At the HSE level, a native Na interstitial (Naᵢ) in sodium lutetium sulfide (NaLuS₂) (R-3m, No. 166) shows a trap level Et − Ev (0/1+) of 3.23 eV and a trap depth Ec − Et (0/1+) of 0.05 eV.

At the r²SCAN level, TiNi2Pd3 (Cmmm) shows a V/N of 13.4 A^3/atom.

According to r²SCAN, LuNiC2 (Amm2) has a vL of 5.90 km/s, a transverse sound velocity of 3.43 km/s and a Debye temperature (ΘD) of 497 K. Measurements on LuNiC2 (monoclinic CDW superstructure, Cm) find a Debye temperature of 500 K (single crystal, calorimetric, low temperature specific heat).

According to r²SCAN, BiMgIO₆ (P312, No. 149) (calculated at 300 K) has a phonon frequency at which cumulative κ_lat reaches 50% of the total of 61 cm⁻¹ and a phonon frequency at which cumulative κ_lat reaches 90% of the total of 342 cm⁻¹.

At the r²SCAN level, BaLaGa₃O₇ (Cmm2, No. 35) shows a ΔEf of -2.67 eV atom⁻¹.

At the r2SCAN+U level, UPu2F8 (C2/m) shows a V/N of 18.2 A^3/atom.

At the r2SCAN+rVV10 level, Cs₄NaNp₃Se₈ (R-3m, No. 166) shows a magnitude of the Np spin magnetic moment with spin-orbit coupling of 3.16 μB and a net spin magnetisation including spin-orbit coupling of 9.62 μB per formula unit.

At the r²SCAN level, Fe₃Co₂ (I4/mmm, No. 139) shows an electric field gradient Vzz at Co of 0.01 ×10²¹ V/m².

According to r2SCAN+rVV10 shifted to the HSE06 gap, C₃₄H₂₆F₂N₁₀O₄Pd (P-1, No. 2) has a refractive index at 30° from [001] at a wavelength of 589 nm of 1.71, an index of refraction at 22° to the a-axis for a wavelength of 589 nm of 2.01 and a n (λ = 589 nm, E at 43° to b) of 4.00.

At the r2SCAN+D3(BJ) level, C₅H₅ClIN (P2₁/m, No. 11) (ε_[001] = -0.75%, uniaxial) shows a V/N of 13.9 A^3/atom. Experimentally, unstrained C5H5ClIN (P21/m) has a volume of 14.63 Å³/atom (295 K, diffraction).

According to r²SCAN, KAgF4 (I4/mcm) has an electronic contribution to the dielectric constant of 2.38, an ionic dielectric constant of 2.19, an index of refraction (n) of 1.54, a birefringence of 0.061, a sub-bandgap reflectance of 0.046 and an electronic contribution to the polarizability of 7.42 Å³ per formula unit.

At the GGA-PBEsol level, TiIrRhSn (I-4m2) (remark: doubtful: differences from other cells or methods may come from unequal k-meshes, smearings or other settings) shows a lowest optical-branch frequency at the BZ center (negative for an imaginary mode) of 116.5 cm⁻¹.

According to r²SCAN, SrZn₃O₄ (Cm, No. 8) has a magnetic moment of 0.00 Bohr magnetons per atom.

At the r2SCAN with HSE06 band edges level, P incorporated on the S sublattice (P_S) in 6H-zinc sulfide (2b site (1/3, 2/3, 0.29), under the growth conditions most favorable for the defect) shows a formation energy at the VBM for charge state +1 of 1.05 eV, a formation energy at the VBM for charge state 0 of 1.30 eV and a formation energy at the VBM for charge state -1 of 2.30 eV.

At the r²SCAN level, Lu₃Be₂Si₄ (C2/m, No. 12) shows a perceptual lightness L* of 79, a CIELAB red-green coordinate a* of -4, a b* value of 2 and a CIELAB chroma C* of 5.

At the r2SCAN+rVV10 level, Ba₆Pt₂P (C2/m, No. 12) shows an optical dielectric constant (real part, 633 nm) of 0.38 and an imaginary part of the dielectric constant at a wavelength of 633 nm of 6.1.

According to r²SCAN, FeIrO4 (I41md) has a calculated bandgap energy of 0.00 eV.

At the r²SCAN level, BaPdRhO₆ (P312, No. 149) (calculated at 300 K) shows a force from third-order IFCs as % of that from second-order IFCs at classical thermal displacements of 15, a 4ph percentage of the scattering rate of heat-carrying modes of 8 and a Wigner coherence term as a percentage of total κL of 3.

According to r²SCAN, Ti2NbPd8 (C2/m) has a ΔEf of -0.55 eV atom⁻¹.

At the r2SCAN+rVV10 level, Pnma Pt3Ge2(001) on Cmcm FeAl6(001) shows an interface separation energy of 3.36 J/m^2, a shortest interfacial contact distance of 2.40 angstrom and a contact potential difference Φ(film) − Φ(substrate) of 0.857 eV.

At the r2SCAN+rVV10 level, Cu2MgSn3S8 (R-3m) shows a bulk modulus K of 79 GPa.

At the r²SCAN level, TbPtSb (F-43m, No. 216) (calculated at 600 K) shows a median free path of the heat carriers of 11 nm, a median group speed of heat-conducting phonon modes of 1.8 km/s and a median relaxation time τ of the heat carriers of 5.4 ps.

According to r²SCAN, La₄MgPd₁₅ (P4/mmm, No. 123) has a partial DOS of La 5d states at EF per eV and La atom of 0.41, a partial DOS of La 4f states at EF per eV and La atom of 0.030 and a partial DOS of Pd 4d states at EF per eV and Pd atom of 0.30.

At the r2SCAN + spin-orbit coupling level, Ba3SiO (Pnma) (remark: The undoped crystal's own electrons and holes change the coefficient by 10 μV/K or more up to 10¹⁹ per cm³ at 600 K and up to 10²⁰ at 900 K, and the second set's often at heavier doping and lower temperature too. Those values, of which some even have their sign reversed, hang on the gap, and on giving electrons and holes the same relaxation time. r2SCAN usually makes a gap too narrow. HSE06 gives these bands a gap of 0.60 eV) shows an undoped electrical conductivity over relaxation time along the c axis at 300 K of 0.00043 ×10¹⁸ per Ω m s, an undoped electrical conductivity over relaxation time along the c axis at 600 K of 0.083 ×10¹⁸ per Ω m s and an undoped electrical conductivity over relaxation time along the c axis at 900 K of 0.66 ×10¹⁸ per Ω m s.